- In₂RuLi [Fm-3m]: PET-OMAD-S (machine-learned potential) volume 16.6 Å³ per atom [observed: volume = 16.69 Å³/atom (diffraction)]
- Pd₃K₂O₄ [Fmmm]: r2SCAN meta-GGA net moment 0.00 μB per atom
- IrRh₂PrB₂ [Cccm]: r2SCAN+rVV10, from the Fermi surface mean plasma frequency 4.57 eV
- B₂NP [Amm2], uniaxial strain ε = -4.5% along [100]: PBE+D3(BJ) volume 10.1 Å³ per atom
- LuO₂H₂Cl [P2₁/m]: the static χ⁽²⁾, static, by perturbation theory largest static d for like polarisations 0.00 pm/V, powder-averaged static d 0.00 pm/V
- altaite (lead telluride), +0.5% (001) biaxial strain: DFT (PBEsol) energy relative to the unstrained cell 0.648 meV/atom, mean in-plane stress, positive in tension 0.628 GPa
- hafnium dibromide [P-3m1], wavelength: 633, thickness: 10: r2SCAN meta-GGA reflectance at 633 nm 58 %, plasmonic quality −ε1/ε2 at 633 nm 1.37, lightness L* 74, redness a* 1, yellowness b* 36, chroma C* 36
- Ca₂Na [I4/mmm]: r2SCAN meta-GGA energy of formation 0.05 eV per atom
- LiC [Immm], 4 GPa: PBE+D3 volume 10.6 Å³ per atom [observed: LiC (Immm) at ambient pressure: volume = 11.99 Å³/atom (diffraction)]
- B2 RuZr: DFT (PBEsol) resistivity at 300 K 6.4 μΩ cm
- ordered Cs₀.₇₅Na₀.₂₅Au [I-43m]: r2SCAN meta-GGA energy of formation -0.25 eV per atom
- SnZrSe₂Te₂ [P2/m], 2D slab, 2 monolayers: DFT-LDA cleavage energy 0.27 J/m²
- ordered Mg₀.₈Zn₀.₂O [C2/m]: r2SCANh net moment 0.00 μB per atom
- CdCuRa₂ [Pmmm]: r2SCAN meta-GGA net moment 0.00 μB per atom
- Sn₂RbCsBr₆ [Fm-3m]: HSEsol volume 38.3 Å³ per atom
- InB₃N₄ [P-43m]: DFT (PBEsol) volume 8.0 Å³ per atom
- Mo2S2SeTe [P3m1]: GW (G0W0 from PBE) computed band gap 0.74 eV
- Ag₂BaLi₂S₃ [P-4m2]: HSE06 hybrid DFT net moment 0.00 μB per atom
- InNaS₂ [R-3m]: DFT-LDA lowest optical phonon at the zone centre (negative if imaginary) 129.5 cm⁻¹
- double perovskite barium indium tantalate: r2SCAN meta-GGA lattice constant a 8.314 Å, density 7.702 g/cm³, mean distance to the nearest neighbour 2.199 Å [observed: a = 8.296 Å]
- Sc₂HgS₄ [Fd-3m], temperature: 300: PET-OMat, anharmonic (SCPH), on a structure that the potential relaxed and DFT didn't lowest static frequency in the superlattice at 300 K by SCPH in a learned potential 36 cm⁻¹, static frequency of the softest mode that doubles the cell at 300 K by SCPH in a learned potential 36 cm⁻¹, static frequency of the lowest optical mode at Γ, if it's polar, at 300 K by SCPH in a learned potential 51 cm⁻¹, vibrational free energy at 300 K by SCPH in a learned potential -14.8 meV per atom, temperature from which it is stable by SCPH in a learned potential 0.0 K
- IrOsYB₂ [Fdd2]: r2SCAN meta-GGA bulk modulus 209 GPa
- La₂GeI₂ [R-3m], temperature: 300, bands: hse06, carriers: holes, doping: 19: AMSET (r2SCAN's bands fitted to HSE06's, with spin-orbit coupling) share of polar phonons in the pure crystal's scattering of holes at 300 K 89 %, rate at which polar phonons scatter holes in the pure crystal at 300 K 104.4 per ps, Seebeck coefficient with 10¹⁹ holes per cm³ at 300 K by AMSET 312 μV/K
- Ti₂GeC MAX phase [P6₃/mmc]: r2SCAN meta-GGA computed band gap 0.00 eV [observed: band gap = 0 eV (a metal, no gap)]
- AlInMgS₄ [I-4]: r2SCAN meta-GGA energy of formation -1.21 eV per atom
- Sn₁₂Be₄Pd₁₃Hf₁₃ [R3]: r2SCAN meta-GGA density 10.38 g/cm³, energy above competing phases 82 meV/atom, cohesive energy 5.17 eV/atom, states at Fermi level 0.18 per eV per atom
- LiBSiO₄ [I-4], +1.6% (001) biaxial strain: DFT (PBEsol) computed smallest direct gap 6.835 eV
- Cs3RbPd2C4 [Cm]: DFT (PBE) (remark: doubtful) mean electron mass 0.50 electron masses
- Pb₃SnCGe₃ [Amm2]: DFT (PBEsol) volume 27.1 Å³ per atom
- alpha-tungsten carbide: DFT (PBEsol) resistivity at 300 K 11.1 μΩ cm [observed: resistivity = 19 μΩ cm]
- Ga₂NAs [P3m1]: r2SCAN meta-GGA density of states within about 0.4 eV of the Fermi level 0.085 states/eV per atom
- AuZnPS₄ [I-4], temperature: 300, doping: 19: scattering in proportion to the density of states in r2SCAN with spin-orbit coupling Seebeck coefficient with 10¹⁹ electrons per cm³ at 300 K, with scattering in proportion to the density of states -113 μV/K, Seebeck coefficient with 10¹⁹ holes per cm³ at 300 K, with scattering in proportion to the density of states 352 μV/K